{"compound": "CsSi", "space_group": "Cmcm", "method": "r²SCAN", "density [g/cm³]": 3.49, "energy above competing phases [meV/atom]": 181, "cohesive energy [eV/atom]": 2.66, "states at Fermi level [per eV per atom]": 0.57}
{"compound": "CdO", "space_group": "Fm-3m", "system": "ε_biax = +1.5% in the (111) plane", "method": "SevenNet-0 (machine-learned potential)", "lowest optical phonon at the zone centre (negative if imaginary) [cm⁻¹]": 218.4}
{"compound": "HfZrS4", "space_group": "C2/m", "method": "optB88-vdW", "calculated smallest direct gap [eV]": 0.829}
{"compound": "Ti3ON", "space_group": "Imm2", "method": "r²SCAN", "density [g/cm³]": 5.15, "cohesive energy [eV/atom]": 6.28, "states at Fermi level [per eV per atom]": 0.639}
{"compound": "dolomite-type MgCd(CO3)2", "space_group": "R-3", "method": "r²SCAN", "highest vibration at Γ, without the longitudinal shift [cm⁻¹]": 1434, "strongest Raman line between 120 and 400 cm⁻¹ [cm⁻¹]": 301, "scattering efficiency of the strongest Raman line between 120 and 400 cm⁻¹ [10⁻⁹ per cm and steradian]": 32.4, "scattering efficiency of all the Raman lines between 120 and 400 cm⁻¹, longitudinal ones aside [10⁻⁹ per cm and steradian]": 67.6, "share of the strongest Raman line between 120 and 400 cm⁻¹ in the spectrum's area [%]": 27}
{"compound": "Sn2FeNaO6", "space_group": "C2/c", "system": "(001)-plane biaxial strain: +1.6%, cell clamped out of plane", "method": "GGA-PBEsol", "remark": "not the ground state; doubtful", "hole mass (harmonic mean over directions) [m_e]": 7.633}
{"compound": "rock-salt ZnSe", "method": "r²SCAN", "formation energy [eV per atom]": -0.53, "measured": "ZnSe (stilleite, F-43m): formation enthalpy = -163 kJ/mol"}
{"compound": "cubic Mn7NaO12", "method": "r²SCAN+U", "density [g/cm³]": 5.07, "energy above competing phases [meV/atom]": 8, "states at Fermi level [per eV per atom]": 0.19}
{"compound": "LaBiO2Cl2", "space_group": "P4/nmm", "method": "HSE", "calculated least direct gap [eV]": 3.37}
{"compound": "BaBeO4H4", "space_group": "P-1", "method": "r²SCAN+rVV10", "shear modulus [GPa]": 15, "Young's modulus [GPa]": 40}
{"compound": "Zr2B2C", "space_group": "R-3m", "method": "GGA-PBE", "volume [Å³ per atom]": 11.4}
{"compound": "Dy4Ba3O9", "space_group": "P-62c", "method": "r²SCAN", "density [g/cm³]": 7.35, "energy above competing phases [meV/atom]": 63}
{"compound": "NaLiSc2O4", "space_group": "R-3m", "method": "r²SCAN", "volume [Å³ per atom]": 10.8}
{"compound": "BaAgSb", "space_group": "P63/mmc", "method": "HSE", "volume [Å³ per atom]": 31.9, "measured": "volume = 30.99 Å³/atom (diffraction)"}
{"compound": "Pt3Ge", "space_group": "I4/mcm", "method": "r²SCAN", "density [g/cm³]": 17.87, "cohesive energy [eV/atom]": 5.52, "states at Fermi level [per eV per atom]": 0.168}
{"compound": "TiAgIrRu", "space_group": "P3m1", "method": "PET-MAD-S 1.6 (machine-learned potential)", "lowest optical phonon at the zone centre (negative if imaginary) [cm⁻¹]": 29.81}